Simulation summary

Crystal; Space group; Case; measured; Functional; Remark; Static dielectric constant
tetragonal MnO₆TaW; P4₂nm; -; -; r2SCAN+U and HSE06; -; 38.1
Rb3AuSeS; R3c; -; -; DFT (PBEsol); -; 6.9
orthorhombic F₈Mg₂SrZn; Cmmm; -; -; DFT (r2SCAN); -; 9.5
yavapaiite-type BaGeO₈P₂; -; -; -; DFT (r2SCAN); -; 8.6
Mg2Cd3Se5; I-4m2; -; -; r2SCAN and r2SCAN+rVV10; -; 8.3
Bi2Ge3O9; P63/m; -; static permittivity = 9.7 (polycrystal, microwave dielectric measurement); DFT (r2SCAN); -; 10.8
InGaScP3; P63mc; -; -; DFT (PBEsol); doubtful; 14.0
monoclinic Cs₅F₁₀Nb₃O₁₀Ta₂; Pc; -; -; DFT (r2SCAN); -; 23.5
K4SeSO6; P3m1; -; -; r2SCAN+D3(BJ); -; 7.5
orthorhombic O₃Sr; Aea2; +4.5% shear strain between [100] and [010]; -; DFT (r2SCAN); -; 9.0
tetragonal AlBeScSe₄; I4̄; -; -; DFT (r2SCAN); -; 8.7
tetragonal Cl₄Cs₂I₂Te; I4/mmm; at 1.5 GPa; -; DFT (r2SCAN); -; 7.9
monoclinic FGeO₃P; P2₁/c; -; -; r2SCAN and r2SCAN+rVV10; -; 6.1
rhombohedral O₆Sc₂SiZn; R3; -; -; LDA+U; -; 16.7
triclinic C₈H₇O₉Tb; P1̄; -; -; r2SCAN and r2SCAN+rVV10; -; 5.4
trigonal As₂O₆Ra; P3̄1m; -; -; r2SCAN+D3(BJ); -; 10.0
NaScS2; R-3m; -; -; DFT (r2SCAN); -; 14.2
orthorhombic CsHoTe₃Zn; Cmcm; -; -; r2SCAN and r2SCAN+rVV10; -; 11.4
CuPt-ordered InGaP2; R3m; -; -; DFT (r2SCAN); -; 12.3
tetragonal ordered In₀.₂Ga₀.₈P; I4̄m2; -; -; DFT (PBEsol); -; 13.1
tetragonal Ag₂MgSe₄Si; I4̄2m; -; -; r2SCAN and r2SCAN+rVV10; -; 8.5
monoclinic GeNaO₅Sb; C2/c; -; -; DFT (r2SCAN); -; 9.4
T′-phase neodymium cuprate; -; -; static permittivity = 19.3 (single crystal, in the basal plane, 300 K, infrared reflectance); HSE06+D3; -; 15.1
orthorhombic ordered BaSe₀.₂₅Te₀.₇₅; Cmmm; +0.8% biaxial strain in the (001) plane; -; DFT (PBEsol); -; 13.8